crystal of CuInSe2 grown at anion share 1, copper share 1 and a temperature of 900 °C, with zinc doping of 10^18 per cm³
functional: VASP (PBEsol with hybrid band edges)
remark: a lower limit
log10 of the solubility limit in cm⁻³: 21.50

LiO3 (Imm2), compare: mixture
functional: PBEsol
V_PBEsol: 9.52 Å^3/atom
PBEsol formation energy: -0.699 eV/atom
highest PBEsol on-site magnetic moment: 0.18 μB
expt.: volume = 9.78 Å³/atom (diffraction)

Pb2InI5 (I4/mcm)
functional: r²SCAN+rVV10
m_h* along the heaviest direction: 1.04 m₀
separation ΔE between the top valence band and the next lower band at the hole band edge: 0.70 eV
smallest vertical gap to the next band up among states near the conduction band edge: 0.44 eV
minimum energy spacing between the highest and second-highest valence bands near the band edge: 0.15 eV

SnGeTe2 (R-3m)
functional: HSE06+D3
total magnetic moment per atom: 0.0 μ_B/atom

LaIn3 (Pm-3m)
functional: r²SCAN
crystal density: 7.41 g/cc
atomization energy per atom: 3.37 eV/atom
total DOS at the Fermi energy: 0.58 per eV per atom

KPt4Ga4 (I4/m)
functional: r²SCAN+rVV10
total magnetic moment per atom: 0.0 μ_B/atom

γ-TiAl (P4/mmm), at 2 GPa
functional: PBE
lowest optical phonon frequency at Γ (imaginary shown as negative): 269.3 1/cm

Pd5AgTe2 (I4/mmm)
functional: r²SCAN+rVV10
average volume per atom: 19 Å^3/atom